CaAg3Rh4O12 in Im-3
functional: r²SCAN
unscreened intraband plasma energy: 1.12 eV
solar energy absorption of an opaque layer: 63 %
daylight transmittance of a 10 nm film: 43 %
average interband contribution to Im(ε) in the 800–2500 nm range: 12

Mg2ZnS3 in Cc, p-type transport
functional: r2SCAN + SOC
maximum PF/τ at 300 K: 22 ×10¹⁰ W/(m K² s)
maximum PF/τ at 600 K: 52 ×10¹⁰ W/(m K² s)
maximum PF/τ at 900 K: 70 ×10¹⁰ W/(m K² s)

ZrPd2 in I4/mmm
functional: HSE06
calculated band gap Eg: 0.00 eV

L12 CrPt3 in Pm-3m
functional: r2SCAN+SOC
density of states within about 0.2 eV of the Fermi energy: 1.149 states/eV per atom
maximum site-projected spin moment: 3.161 μB
largest single-atom μ_orb (magnitude): 0.146 μB
expt.: ordered moment 2.88 μB (for Cr, polarized neutron diffraction)